DFT results

DFT-PBEsol gives tetragonal copper selenide Cu4Se3 (I41/amd) a volume per atom of 21.8 Å3/atom.
DFT-r2SCAN gives triclinic gallium niobium oxide Ga2NbO5 (P-1) a volume per atom of 12.3 Å3/atom.
PET-OMat-S (machine-learned potential) predicts that monoclinic Al4Ga2N3As3 (Cm) (uniaxial strain ε = +2% along [010]) has a volume per atom of 16.5 Å3/atom.
DFT-r2SCAN predicts that orthorhombic iron tin silicide Fe3SnSi (Pmm2) has a volume per atom of 15.9 Å3/atom.
r²SCAN+U gives tetragonal indium chromium tantalum oxide InCrTaO6 (P42nm) a volume per atom of 11.3 Å3/atom.
DFT-r2SCAN predicts that Lu2TaNbO8 (P-1) (2 + 2 superlattice) has a volume per atom of 11.8 Å3/atom.
Experimentally, unstrained CuAlS2 (I-42d) has a volume of 18.57 Å³/atom (diffraction). DFT-PBEsol gives chalcopyrite copper aluminum disulfide (I-42d) (-1% biaxial strain parallel to (110)) a volume per atom of 17.9 Å3/atom.
r²SCAN-L predicts that cubic V-Fe-Co-Zn compound VFeCoZn (F-43m) has a volume per atom of 11.4 Å3/atom.
DFT-PBEsol predicts that In3AlN2As2 (Cm) has a volume per atom of 21.3 Å3/atom.
DFT-r2SCAN gives cubic lithium aluminum carbide LiAlC (F-43m) a volume per atom of 9.8 Å3/atom.
r²SCAN+rVV10 gives orthorhombic cesium tantalum nickel sulfide Cs2TaNiS4 (Fddd) a volume per atom of 29.6 Å3/atom.
MACE-MPA-0 (machine-learned potential) gives monoclinic GaInAl4P4As2 (Cm) (uniaxial strain ε = +3% along [001]) a volume per atom of 22.7 Å3/atom.
DFT-PBEsol gives VCo2 (Immm) a volume per atom of 10.9 Å3/atom.
DFT-r2SCAN gives tetragonal Hf-Zr-Pt compound Hf3ZrPt2 (P4mm) a volume per atom of 19.4 Å3/atom.
DFT-r2SCAN predicts that tetragonal Mn-Pd-Sn compound Mn2Pd7Sn3 (I4/mmm) has a volume per atom of 16.3 Å3/atom.
DFT-r2SCAN gives triclinic VOsSn2Na4O12 (P-1) a volume per atom of 11.2 Å3/atom.
Experiment gives NiB (Cmcm) a volume of 8.02 Å³/atom (diffraction). HISS gives monoclinic nickel monoboride (C2/m) a volume per atom of 8.5 Å3/atom.
DFT-r2SCAN predicts that Y3ZnSn2 (Pnma) has a volume per atom of 26.4 Å3/atom.
DFT-r2SCAN gives La2Pd2GeSb (P-6m2) a volume per atom of 24.5 Å3/atom.
DFT-r2SCAN gives La32N31Te (Pm-3m) a volume per atom of 19.1 Å3/atom.
DFT (LDA) gives orthorhombic Cu2HgSiS2Se2 (Fmm2) a volume per atom of 19.7 Å3/atom.
DFT-r2SCAN predicts that tetragonal Mg-Pd-Cu compound Mg4PdCu (I422) has a volume per atom of 18.3 Å3/atom.
Measurements on unstrained SiO2 (P3221) find a volume of 12.56 Å³/atom (diffraction). DFT-PBEsol gives β-cristobalite silica (I-42d) (+1.5% biaxial strain parallel to (100)) a volume per atom of 15.7 Å3/atom.
SevenNet-0 (machine-learned potential) predicts that rhombohedral cadmium mercury sulfide Cd3HgS4 (R3m) (+2% biaxial strain parallel to (11-20)) has a volume per atom of 27.0 Å3/atom.
DFT-r2SCAN gives Na3Rh2USe6 (C2/m) a volume per atom of 22.0 Å3/atom.
r²SCAN+rVV10 gives monoclinic RuBrCl5 (C2/c) a volume per atom of 25.3 Å3/atom.
DFT-r2SCAN gives In2Ga4Sn3 (C2/m) a volume per atom of 23.7 Å3/atom.
SevenNet-0 (machine-learned potential) predicts that tetragonal zinc cadmium sulfide ZnCdS2 (P4/mmm) has a volume per atom of 18.9 Å3/atom.
r²SCAN+rVV10 gives CuAl2SbO6 (C2/m) a volume per atom of 10.4 Å3/atom.
r²SCAN+rVV10 predicts that Pr2Er3Se6 (C2/m) has a volume per atom of 26.4 Å3/atom.
DFT-r2SCAN predicts that tetragonal Li-Mg-Ga compound LiMgGa (P4/nmm) has a volume per atom of 18.4 Å3/atom.
PET-OMAD-S (machine-learned potential) predicts that orthorhombic scandium aluminum nitride Sc5Al3N8 (Immm) has a volume per atom of 10.2 Å3/atom.